DFT results

r²SCAN+rVV10 gives Tl2B2Se7 [C2/c] (at 600 K) a lattice thermal conductivity within one 100 nm grain (a) of 0.38 W/(m K), a lattice thermal conductivity within one 100 nm grain (b) of 0.18 W/(m K) and a lattice thermal conductivity within one 100 nm grain (c) of 0.28 W/(m K).
r²SCAN gives hexagonal YGaO3 [P63cm, hexagonal] a mean Bader basin volume (Y) of 11.8 Å³, a mean Bader basin volume (Ga) of 8.6 Å³ and a mean Bader basin volume (O) of 13.7 Å³.
r²SCAN predicts that BaCu(SeO3)2 [P21/c, monoclinic] has a theoretical least direct gap of 1.67 eV.
r²SCAN with independent particles and G0W0's gap, at long wavelengths predicts that Sr2TmTaO6 [Imm2, orthorhombic] (gap: G0W0, wavelength: 193, thickness: 500) has a long-wave refractive index by independent particles of 1.90 and a long-wave birefringence by independent particles of 0.002.
r²SCAN+U gives GaCrMoO6 [P42nm, tetragonal] a rms displacement at 298 K (Ga, c) of 0.056 Å, a rms displacement at 298 K (Ga, perpendicular to c) of 0.072 Å, a rms displacement at 298 K (Cr, c) of 0.051 Å, a rms displacement at 298 K (Cr, perpendicular to c) of 0.058 Å, a rms displacement at 298 K (Mo, c) of 0.052 Å and a rms displacement at 298 K (Mo, perpendicular to c) of 0.059 Å.
r²SCAN + spin-orbit coupling gives MnVSe4 [C2/m] an orbital moments (spins along b, V) of -0.024 μB.
r²SCAN predicts that TaV4W5 [P4/mmm, tetragonal] has a shear modulus of 60.5 GPa, a Young's modulus of 168 GPa, a Poisson ratio of 0.39, a density of 14.5 g/cm³, a hydrostatic bulk modulus of 257 GPa and a universal anisotropy index of 0.57.
HSEsol predicts that PdSn2 [I41/acd] has a lattice constant a of 6.484 Å and a lattice constant c of 23.980 Å. In the lab, it shows a = 6.492, c = 24.363 Å (tetragonal, powder XRD).
HSE predicts that Sb vacancy in Al2BiSb [I-42d] (remark: further charges may be stable) has a transition level above valence band (+1/-1) of 0.48 eV, a transition level below conduction band (+1/-1) of 0.78 eV, a transition level above valence band (-1/-3) of 1.22 eV and a transition level below conduction band (-1/-3) of 0.04 eV.
r²SCAN gives WNi4Pt4 [I4/mmm, tetragonal] a states at the Fermi level of 1.00 per eV per atom.
GGA-PBEsol predicts that the (100) surface of SrAu2Al2 [I4/mmm, tetragonal] (8.6-Å-thick slab) has a work function of 3.77 eV.
perturbation theory (r²SCAN) predicts that Tl2ZnSiTe4 [I-42m, tetragonal] (temperature: 600, bands: hse06, carriers: electrons, doping: 19) has an electronic permittivity, as AMSET was given it of 11.1.
r²SCAN predicts that YScZn4 [Immm, orthorhombic] has a resistivity times mean free path along worst axis of 15.6 ×10⁻¹⁶ Ω m².
r²SCAN predicts that Ti4TaIn3 [I4/mmm, tetragonal] has a states at the Fermi level per eV per atom of its element (Ti 3d) of 0.69, a states at the Fermi level per eV per atom of its element (Ta 5d) of 0.22, a states at the Fermi level per eV per atom of its element (In 5s) of 0.003 and a states at the Fermi level per eV per atom of its element (In 5p) of 0.071.
HSE predicts that NaInThCl6 [P-31c, trigonal] has a theoretical least direct gap of 4.51 eV, a theoretical band gap with spin-orbit coupling of 4.27 eV and a theoretical least direct gap with spin-orbit coupling of 4.47 eV.
r²SCAN+U+rVV10 predicts that LiMnInI4 [P21/m] has an energy above hull of 69 meV/atom, a density of 4.46 g/cm³ and a formation energy with spin-orbit coupling of -0.816 eV/atom.
r²SCAN+rVV10 shifted to the HSE06 gap predicts that KOsH2Cl8 [P-1, triclinic] has a refractive index at long wavelengths of 2.01, an electronic permittivity of 4.05, a refractive index at 589 nm of 2.26, a birefringence at long wavelengths of 0.115, a birefringence at 589 nm of 0.220 and an onset of direct absorption at 1 per μm of 2.35 eV.
r²SCAN predicts that Tc2C [P63/mmc, hexagonal] has a field gradient Vzz (Tc) of -5.57 ×10²¹ V/m², a field gradient's asymmetry (Tc) of 0.00, a quadrupole coupling size (Tc) of 17.4 MHz, a highest NQR line (Tc) of 2.89 MHz, a field gradient Vzz (C) of -0.19 ×10²¹ V/m² and a field gradient's asymmetry (C) of 0.00.
r²SCAN with hybrid band edges predicts that amorphous Ti0.6Ga0.4O1.8 on top of 4H-SiC (remark: a learned potential made the glass) has a hole barrier of 2.063 eV.
r²SCAN+rVV10 with HSE06 band edges predicts that a vacancy on the Se sublattice (V_Se) in zinc-blende MgSe [F-43m, cubic] (in the growth limit that most favours this defect) has a formation energy with Fermi level at valence band top (charge +2) of -2.23 eV, a formation energy with Fermi level at valence band top (charge +1) of -0.31 eV, a formation energy with Fermi level at valence band top (charge 0) of 1.67 eV and a formation energy with Fermi level at valence band top (charge -1) of 5.48 eV.
r²SCAN predicts that HfTaCAs [P63mc, hexagonal] has a band centre from the Fermi level (filled shells, As 4s) of -11.79 eV, an electrons per atom (filled shells, As 4p) of 3.7 and a band centre from the Fermi level (filled shells, As 4p) of -3.80 eV.
r²SCAN+rVV10 predicts that the (001) surface of AgSnTe2 [P4/mmm] (remark: perhaps lowered by a distortion) has a surface energy of 0.48 J/m².
r²SCAN predicts that Ta2Pd8Ga [Immm] has a resistivity times mean free path along worst axis of 66.7 ×10⁻¹⁶ Ω m².
r²SCAN predicts that the (211) surface of CaCl2 [Fm-3m, cubic] has a surface energy of 0.29 J/m².
r²SCAN+rVV10 shifted to the HSE06 gap gives Cs2KNaTe2 [Ibam, orthorhombic] a refractive index at long wavelengths of 2.02, an electronic permittivity of 4.07, a refractive index at 589 nm of 2.15, a birefringence at long wavelengths of 0.028, a birefringence at 589 nm of 0.035 and a Abbe number of 9.6.
r²SCAN predicts that CaRh6SiSb3 [P-6m2, hexagonal] has a field gradient Vzz (Ca) of -0.76 ×10²¹ V/m², a field gradient's asymmetry (Ca) of 0.00, a quadrupole coupling size (Ca) of 0.749 MHz, a highest NQR line (Ca) of 0.160 MHz, a field gradient Vzz (Si) of -0.45 ×10²¹ V/m² and a field gradient's asymmetry (Si) of 0.00.
r²SCAN predicts that the 99Ru Mössbauer effect in MgTa2Ru3 [P4/mmm, tetragonal] has a mean isomer shift against Ru metal of -0.13 mm/s.
r²SCAN predicts that Ta3AuC2 [P63/mmc, hexagonal] has a bulk modulus of 253 GPa.
r²SCAN+rVV10 shifted to the HSE06 gap gives (H3O)C2O2Cl3·5H2O [P-1, triclinic] an onset of direct absorption at 1 per μm of 6.35 eV, a theoretical onset above band gap of 0.04 eV, an onset of direct absorption at 10 per μm of 6.87 eV, a direct absorption at 589 nm of 0.00 per μm and an efficiency of an ideal solar cell 0.5 μm thick by direct absorption of 0.0 %.
HSE gives a N-for-O substitution (N_O) in X2 phase Y2SiO5 (8f site at (0.09, 0.5, 0.14)) a zero phonon line (electron capture at charge 0) of 3.88 eV, a relaxation energy (electron capture at charge 0) of 1.29 eV, a mean phonon energy (electron capture at charge 0) of 69 meV, a lower bound on the Huang Rhys factor (electron capture at charge 0) of 18.7, a classical barrier to nonradiative capture (electron capture at charge 0) of 1.30 eV and an emission peak if radiative (electron capture at charge 0) of 2.59 eV.
r²SCAN predicts that YAg3 [Pmmn, orthorhombic] has an elastic constant (C11) of 136 GPa, an elastic constant (C12) of 63.5 GPa, an elastic constant (C13) of 67.8 GPa, an elastic constant (C22) of 109 GPa, an elastic constant (C23) of 68.5 GPa and an elastic constant (C33) of 125 GPa.
r²SCAN gives RhCuAuZn [Pmmm, orthorhombic] a mean Bader charge (Rh) of -0.30 e, a mean Bader charge (Cu) of 0.26 e, a mean Bader charge (Au) of -0.51 e and a mean Bader charge (Zn) of 0.55 e.